{"compound": "CaCu", "space_group": "Cmcm", "experiment": "CaCu (α, Pnma): density 3.52 g/cm³ (X-ray diffraction)", "method": "r²SCAN", "shear modulus [GPa]": 19.9, "E [GPa]": 51.3, "Poisson ratio (ν)": 0.29, "mass density [g/cm³]": 3.65, "inverse volume compressibility [GPa]": 39.6, "universal anisotropy index A^U": 0.36}
{"compound": "monoclinic VCo₂Ni₈", "space_group": "C2/m", "method": "r²SCAN", "shear modulus [GPa]": 100, "E [GPa]": 261, "Poisson ratio (ν)": 0.30, "mass density [g/cm³]": 9.01, "inverse volume compressibility [GPa]": 220, "universal anisotropy index A^U": 1.4}
{"compound": "Sc2Mg5In", "space_group": "Amm2", "method": "r²SCAN", "shear modulus [GPa]": 27.3, "E [GPa]": 69.4, "Poisson ratio (ν)": 0.27, "mass density [g/cm³]": 3.03, "inverse volume compressibility [GPa]": 50.6, "universal anisotropy index A^U": 0.64}
{"compound": "monoclinic NbOBr₂Cl", "space_group": "C2", "method": "r²SCAN+rVV10", "shear modulus [GPa]": 12.4, "E [GPa]": 30.5, "Poisson ratio (ν)": 0.23, "mass density [g/cm³]": 4.05, "inverse volume compressibility [GPa]": 16.0, "universal anisotropy index A^U": 1.9}
{"compound": "tetragonal CaAl₂Se₄", "space_group": "I422", "method": "r²SCAN+rVV10", "shear modulus [GPa]": 22.1, "E [GPa]": 56.0, "Poisson ratio (ν)": 0.27, "mass density [g/cm³]": 3.91, "inverse volume compressibility [GPa]": 38.3, "universal anisotropy index A^U": 1.8}
{"compound": "triclinic CuIn₃Se₅", "space_group": "P1", "method": "r²SCAN+rVV10", "shear modulus [GPa]": 18.7, "E [GPa]": 48.1, "Poisson ratio (ν)": 0.29, "mass density [g/cm³]": 5.55, "inverse volume compressibility [GPa]": 38.0, "universal anisotropy index A^U": 1.1}
{"compound": "orthorhombic Ba₂Rh₅Sn₄", "space_group": "Fmmm", "method": "r²SCAN", "shear modulus [GPa]": 40, "E [GPa]": 106}
{"compound": "C3H14FGe2InN2O7", "space_group": "P-1", "method": "r²SCAN+rVV10", "shear modulus [GPa]": 14.5, "E [GPa]": 37.3, "Poisson ratio (ν)": 0.28, "mass density [g/cm³]": 2.83, "inverse volume compressibility [GPa]": 25.1, "universal anisotropy index A^U": 2.1}
{"compound": "orthorhombic V₅CrMn₆", "space_group": "Immm", "method": "r²SCAN", "shear modulus [GPa]": 82.1, "E [GPa]": 189, "Poisson ratio (ν)": 0.15, "mass density [g/cm³]": 6.54, "inverse volume compressibility [GPa]": 89.8, "universal anisotropy index A^U": 0.04}
{"compound": "tellurantimony (diantimony tritelluride)", "experiment": "shear modulus 18 GPa (polycrystal, 300 K, resonant ultrasound), Young's modulus 45 GPa (polycrystal, 300 K, resonant ultrasound)", "method": "r²SCAN+rVV10", "shear modulus [GPa]": 20, "E [GPa]": 50}
{"compound": "Y8Te4Se3S", "space_group": "R-3m", "method": "r²SCAN+rVV10", "shear modulus [GPa]": 35.5, "E [GPa]": 92.1, "Poisson ratio (ν)": 0.30, "mass density [g/cm³]": 5.96, "inverse volume compressibility [GPa]": 75.9, "universal anisotropy index A^U": 2.7}
{"compound": "orthorhombic SrMgZn₂F₈", "space_group": "Cmmm", "method": "r²SCAN", "shear modulus [GPa]": 31.7, "E [GPa]": 85.1, "Poisson ratio (ν)": 0.34, "mass density [g/cm³]": 4.19, "inverse volume compressibility [GPa]": 89.6, "universal anisotropy index A^U": 3.5}